Simulation summary

1. TlTcO4Cl2 (space group I-4): r2SCAN+rVV10 density ρ 3.94 g cm⁻³, energy relative to competing phases 149 meV/atom, energy of cohesion 3.93 eV per atom
2. AgAl$_3$ (space group Cmmm): PET-OMAD-S (machine-learned potential) (remark: without LO-TO splitting) highest-frequency Γ mode without LO–TO splitting 304 1/cm
3. MgGeN$_2$ (space group R-3m): DFT (PBEsol) hole effective mass (harmonic mean over directions) 0.694 mₑ, Voigt–Reuss–Hill shear modulus 152.8 GPa, E$_{VRH}$ 364.5 GPa, second-order elastic constant C$_{11}$ 454.1 GPa, second-order elastic constant C$_{12}$ 114.0 GPa
4. Ta$_3$Ni$_4$IrPt$_2$ (space group C2/m): r2SCAN meta-GGA density ρ 16.22 g cm⁻³, energy of cohesion 6.61 eV per atom, DOS(E$_F$) 0.418 per eV per atom
5. LiInSi2Se6 (space group Fdd2): HSE06 hybrid DFT calculated band-gap energy 2.78 eV
6. (110)-oriented NbFeCoSi surface (space group F-43m), slab thickness = 6.2 Å: DFT (PBEsol) (remark: doubtful) largest local spin magnetic moment μ$_{spin}$ 0.411 μB
7. AcTaSiO6 (space group P312): HSE06 hybrid DFT calculated smallest direct gap 5.14 eV
8. InAl$_2$P$_2$As (space group I-4m2), (001) in-plane biaxial strain of -3%: revTPSS E(ε) − E(0) 14.85 meV/atom, average in-plane stress (σ$_{xx}$ + σ$_{yy}$)/2 (tensile > 0) -3.492 GPa
9. α-Ta$_2$C (space group P-3m1): rev-vdW-DF2 (remark: without LO-TO splitting) highest-frequency Γ mode without LO–TO splitting 652 1/cm
10. Ca$_2$RhSi$_2$ (space group C2/m): r2SCAN meta-GGA volume per atom 20.6 Å³ per atom
11. ScMgIn (space group F-43m): HSE06 hybrid DFT calculated smallest direct gap 0.79 eV
12. RuAl (space group Pm-3m), in the NiAl lattice: RPBE DOS near E$_F$ (about ±0.2 eV) 0.712 states/eV per atom, average Fermi velocity 6.047 10⁵ m/s, Voigt–Reuss–Hill shear modulus 143.9 GPa, E$_{VRH}$ 372.8 GPa, second-order elastic constant C$_{11}$ 451.4 GPa, second-order elastic constant C$_{12}$ 230.0 GPa [experiment: unstrained RuAl (Pm-3m): shear modulus = 106 GPa (polycrystal, experimental column of Table 8), Young's modulus = 267 GPa]
13. Mg2SnGeN4 (space group Pc): HSE06@PBE calculated band-gap energy 2.98 eV
14. KI (space group Fm-3m): DFT-LDA bulk modulus B$_0$ 16 GPa [experiment: bulk modulus = 12 GPa (298 K)]
15. Zr$_3$Ti$_2$Ir$_3$ (space group P6$_3$/mcm): r2SCAN meta-GGA (remark: the magnetic order is undecided) magnetic moment 0.00 μ_B/atom
16. Ti$_2$Te$_2$P (space group R-3m), ultrathin sheet, layer count 2: r2SCAN+D3(BJ) cleavage energy 0.44 J/m2
17. K$_2$PdF$_4$ (space group C2/m): r2SCAN meta-GGA calculated band-gap energy 2.50 eV
18. CaCdC2O6 (space group R-3): DFT (PBEsol) hole effective mass (harmonic mean over directions) 1.959 mₑ, Voigt–Reuss–Hill shear modulus 33.13 GPa, E$_{VRH}$ 88.62 GPa, second-order elastic constant C$_{11}$ 169.7 GPa, second-order elastic constant C$_{12}$ 81.65 GPa
19. Ba2CaP2 (space group Ibam): r2SCAN meta-GGA magnetic moment 0.00 μ_B/atom
20. Ta$_2$CrB$_2$ (space group P4/mbm): PBEsol, at 300 K with vibrations vibrationally corrected PBEsol equilibrium volume at 300 K 11.21 Å³ per atom
21. CaEuSnCl6 (space group P3m1): DFT (PBEsol) energy to promote an f electron to empty band states (Hubbard-I limit) 3.3 eV
22. Pb$_2$CdF$_6$ (space group P-3m1): r2SCAN meta-GGA magnetic moment 0.00 μ_B/atom
23. calcium yttrium manganese oxide Ca3YMn3O9 (space group P1): r2SCAN+U maximum magnetic moment on an individual atom 3.34 μB, magnetisation μ$_{0M}$ 0.70 T, energy of the lowest non-ferromagnetic order relative to the ferromagnetic state 3 meV per magnetic atom
24. cubic InP (space group F-43m), (001) in-plane biaxial strain of -1.5%: PET-OMat-S+D3(BJ) (machine-learned potential) orientation-averaged phonon thermal conductivity at 300 K 64.01 W/(m K), κ$_{ph}$(300 K) perpendicular to the c axis 61.34 W/(m K), κ$_L$ along the c axis at 300 K 69.34 W/(m K), mean κ$_{lat}$ of the monoisotopic crystal at T = 300 K 64.63 W/(m K) [experiment: InP (F-43m): thermal conductivity = 0.68 W/(cm K) (300 K, n-type); unstrained InP (zincblende, F-43m): thermal conductivity = 70 W/(m K) (298 K)]